DFT results

Formula, Space group, System, Functional, Result, experimental value
Eu₂Zn(BO₃)₂, C2/m, -, DFT (r2SCAN), "electrons per atom (filled shells, B 2p) 1.0; band centre from the valence band top (filled shells, B 2p) -8.62 eV; electrons per atom (filled shells, O 2p) 4.9; band centre from the valence band top (filled shells, O 2p) -6.93 eV", -
Gd₃OsAl₃Ge₂, P-62m, -, DFT (r2SCAN), states at the Fermi level 0.23 per eV per atom, -
C₃₄H₃₁NO₂, P1, -, r2SCAN+rVV10, field gradient Vzz (N) -8.56 ×10²¹ V/m²; field gradient's asymmetry (N) 0.10; quadrupole coupling size (N) 4.23 MHz; highest NQR line (N) 3.28 MHz, -
Al, R-3m, -, DFT (PBEsol), volume 16.3 Å³ per atom, Al (Fm-3m): volume 16.41 Å³/atom (diffraction)
KNp₂Cl₈, P-1, -, r2SCAN+rVV10, site moments (Np) 3.31 μB, -
KTlAgBr₅, C2/c, -, r2SCAN+rVV10, energy above hull 42 meV/atom; cohesive energy 2.61 eV/atom; density 4.62 g/cm³; formation energy with spin-orbit coupling -0.867 eV/atom, -
Ti₂Cr, I4/mmm, -, DFT (r2SCAN), mean Bader charge (Ti) 0.49 e; mean Bader charge (Cr) -0.98 e, -
(131) CeNiGe₂ surface, Cmcm, Ni termination above Ge, DFT (r2SCAN), tensile surface stress averaged over directions 0.8 N/m, -
Mn₂SnF₈, C2/m, -, r2SCAN+U, elastic constant (C46) 0.6 GPa, -
LiAgC₂, P-6m2, biaxially strained by +1.5% in the (0001) plane, hybrid DFT (HSE06), strain normal to the (0001) plane -0.018 %, -
Sc2IrCu, P4/mmm, -, DFT (r2SCAN), resistivity times mean free path along worst axis 15.0 ×10⁻¹⁶ Ω m², -
"cubic Mo₃Ga (100)/tetragonal Ba₂OTe (001), coincidence cell 2", -, -, r2SCAN+rVV10, shortest distance across 2.82 Å; interface dipole 1.98 eV, -
Na₃Sn₂TaSe₆, C2/m, -, r2SCAN+rVV10 shifted to the HSE06 gap, refractive index at 589 nm (along a) 1.78; refractive index at 589 nm (along b) 1.89; refractive index at 589 nm (perpendicular to the ab plane) 3.09, -
CsCl-type TlI, -, -, HSE06 with spin–orbit coupling, undoped Seebeck coefficient (900 K) -224 μV/K, -
SrNiSO₆, P312, -, DFT (PBEsol), elastic Debye temperature 555.6 K, -
BaBi₆O₄(PO₄)₄, P-1, T = 300 K, DFT (r2SCAN), median free path (heat carriers) 4.6 nm; median speed (heat carriers) 1.7 km/s; median lifetime (heat carriers) 3.1 ps, -